Computed values

## monoclinic Sr<sub>2</sub>PdSn<sub>2</sub>O<sub>8</sub> [C2/m], at 300 kelvin
r2SCAN meta-GGA results
cubic forces at classical thermal displacements percent of harmonic: 15
four phonon percent of heat carrying phonons scattering: 3
tunnelling percent of conductivity: 2

## trigonal Ti<sub>3</sub>VIn<sub>2</sub> [P-3m1]
r2SCAN meta-GGA results
field gradient Vzz (V): -0.33 ×10²¹ V/m²
field gradient's asymmetry (V): 0.00
quadrupole coupling size (V): 0.415 MHz
highest NQR line (V): 0.089 MHz
field gradient Vzz (In): 1.38 ×10²¹ V/m²
field gradient's asymmetry (In): 0.00

## monoclinic Li<sub>2</sub>CrTi<sub>2</sub>S<sub>6</sub> [C2/m]
r2SCAN meta-GGA results
energy above hull: 20 meV/atom
cohesive energy: 4.54 eV/atom
density: 3.06 g/cm³

## tetragonal V<sub>7</sub>Au [I4/mmm]
r2SCAN meta-GGA results
wavelength (dip in reflectance): 500 nm
reflectance (dip in reflectance): 51 %

## Na3LiSe2 [P-4m2]
HSE06 hybrid DFT results
computed band gap: 3.21 eV

## CmPd3 [Pm-3m], +1.5% uniaxial strain along [110]
r2SCAN meta-GGA results
volume: 17.8 Å³ per atom

## InGa5As6 [P31m], +3% uniaxial strain along [11-20]
HSE06 hybrid DFT results
lowest optical phonon at the zone centre (negative if imaginary): 56.81 cm⁻¹

## pseudobrookite-type Sc<sub>2</sub>TiO<sub>5</sub>
r2SCAN meta-GGA results
density: 3.62 g/cm³
cohesive energy: 7.02 eV/atom

## tetragonal Hf<sub>2</sub>TiGe<sub>2</sub> [P4/mbm]
GGA-PBEsol results
elastic constant C33: 224.9 GPa
elastic constant C44: 120.4 GPa
Poisson's ratio (Hill average): 0.232
longitudinal speed of sound in a polycrystal: 5.109 km/s
transverse speed of sound in a polycrystal: 3.019 km/s
elastic Debye temperature: 383.3 K

## rhombohedral Zr<sub>21</sub>Si<sub>6</sub>C<sub>6</sub>N<sub>22</sub> [R-3m], (0001) slab
r2SCAN meta-GGA results
surface energy: 3.06 J/m²

## Ta2Nb2Ru [I4/mmm], (110) surface
r2SCAN meta-GGA results
remark: on (110), with the saddle 0.68 eV below the gas
barrier to splitting gaseous H2O in r2SCAN: 0.00 eV

## hexagonal WB<sub>4</sub> [P6<sub>3</sub>/mmc]
r²SCAN0 results
bulk modulus: 322 GPa
experiment: WB4 (hexagonal hP10, P63/mmc): bulk modulus 262.5 GPa (single crystal, 295 K, single-crystal X-ray diffraction under pressure to 54 GPa)

## CuTi1.5Co0.5S4 [Fd-3m], random alloy
r2SCAN meta-GGA results
mean sizes of spin moments in atomic spheres (Ti): 0.25 μB
mean sizes of spin moments in atomic spheres (Co): 0.11 μB

## monoclinic Cs<sub>2</sub>TlInTe<sub>2</sub> [Pm]
HSE06 hybrid DFT results
energy of formation: -0.71 eV per atom

## Rb8H3Cl4F [R-3m]
r²SCAN+rVV10 shifted to the HSE06 gap results
onset of direct absorption at 1 per μm: 5.06 eV
computed onset above band gap: 0.26 eV
onset of direct absorption at 10 per μm: 5.32 eV
direct absorption at 589 nm: 0.00 per μm
efficiency of an ideal solar cell 0.5 μm thick by direct absorption: 0.0 %

## orthorhombic ordered Ta<sub>0.5</sub>Nb<sub>0.5</sub>AsO<sub>5</sub> [Amm2]
N12 results
hole mass (harmonic mean over directions): 2.201 m_e